DFT results

Mo$_2$CAl in P$\bar{6}$m2, no. 187 / GGA-PBEsol / stiffness matrix element C13 124.7 GPa / stiffness matrix element C33 412.4 GPa / stiffness matrix element C44 167.8 GPa / directionally averaged bare plasma frequency 4.389 eV / Drude ħω_p (ab-plane component) 5.099 eV / ω$_p$ ∥ c 2.407 eV
MnCsSbAs in I4/mmm, no. 139 / r²SCAN / ρ 4.94 g/cm³ / cohesive energy 2.84 eV/atom
lanthanum bismuth oxide LaBiO$_4$ in C2/c, no. 15, temperature: 300 / Boltzmann equation in PET-MAD, on a structure that the potential relaxed and DFT didn't / average lattice thermal conductivity at 300 K from the Boltzmann transport equation with a machine-learned potential 3.95 W/(m K) / maximum directional lattice thermal conductivity κ$_{lat}$ at T = 300 K (BTE with MLIP force constants) 4.72 W/(m K) / lowest directional lattice thermal conductivity at 300 K from the Boltzmann transport equation with a machine-learning interatomic potential 3.39 W/(m K) / MLIP-based Boltzmann-transport lattice thermal conductivity anisotropy (highest/lowest direction) at 300 K 1.39 / MLIP-BTE average κ$_{lat}$ at 300 K with no isotope scattering 3.95 W/(m K) / average fractional linewidth Γ/ω at T = 300 K from the phonon BTE with an ML potential 3.1 %
La-Zn compound LaZn in Pm$\bar{3}$m, no. 221 / LDA / mean atomic volume 24.2 A^3/atom; vs experiment: volume = 26.37 Å³/atom (diffraction)
LiGa in Fd-3m, -1% biaxial strain in the (001) plane / GGA-PBEsol / softest optical mode frequency at q = 0 (negative if unstable) 175.3 cm-1
Sr-Pd-Be compound SrPd$_3$Be$_2$ in P6/mmm, no. 191 / r²SCAN / e-ph-limited resistivity at 300 K, minimised over current direction 5.09 uOhm cm / maximum-to-minimum directional resistivity ratio 3.52 / electrical resistivity due to phonon scattering at 77 K, calculated with Ziman's formula and the r2SCAN functional 1.47 uOhm cm / r2SCAN phonon-limited TCR at 300 K 0.388 % per K / Drude momentum relaxation time at T = 300 K calculated with r²SCAN 17.4 fs / ħω_p (r²SCAN) 5.37 eV
ScRhO3 in R-3 / the Bethe-Salpeter equation (on r2SCAN's bands) / Bethe-Salpeter binding energy E$_b$ of the first singlet exciton 1.027 eV / energy of the first bright exciton relative to the lowest singlet 131 meV / first bright exciton's total oscillator strength 0.16 per nm³ / polarization-maximized oscillator strength of the lowest bright excitonic transition 0.2 per nm³ / ΔE$_{ST}$ 436.1 meV
Au-Cu-Al compound Au$_2$CuAl in I$\bar{4}$m2, no. 119 / GGA-PBEsol / bulk modulus B$_0$ 160 GPa
NbClF$_3$ in C2/m, no. 12 / evGW0 from PBE / minimum direct band gap (evGW0) 4.11 eV
copper tantalum sulfide Cu$_3$TaS$_4$ in I$\bar{4}$2m, no. 121 / GGA-PBEsol (remark: doubtful) / hole eff. mass (directional harmonic avg.) 1.924 m_e
kesterite Cu2CdGeS4 in I-4 / r²SCAN / ΔE$_f$ -0.51 eV/atom
FeRhO3 in R3c / PBE+U / calculated direct band gap 1.15 eV
Ir-Sn compound IrSn$_2$ in Fm$\bar{3}$m, no. 225 / r²SCAN / dimensionless electron–phonon coupling λ$_{el}$-ph 0.479 / electron mean free path at 300 K 8.862 nm
barium cadmium selenide BaCdSe$_2$ in Pnma, no. 62 / r2SCAN+rVV10 / ρ 5.72 g/cm³ / energy relative to the most stable decomposition products 22 meV per atom / cohesive energy 3.80 eV/atom
white tin (Sn), (001) biaxial strain, ε$_∥$ = -2.4%, ε$_⊥$ = 0 / GGA-PBEsol / density of electronic states g(E) within roughly 0.2 eV on either side of the Fermi level 0.437 states/eV per atom / average v$_F$ 13.20 10⁵ m/s / directionally averaged bare plasma frequency 9.280 eV / Drude ħω_p (ab-plane component) 9.513 eV / ω$_p$ ∥ c 8.797 eV / mean ρ$_0$ × λ over crystal directions 8.209 10⁻¹⁶ Ω m²
cubic K$_2$TeBr$_6$ / r2SCAN+rVV10 / ΔE$_f$ -1.13 eV/atom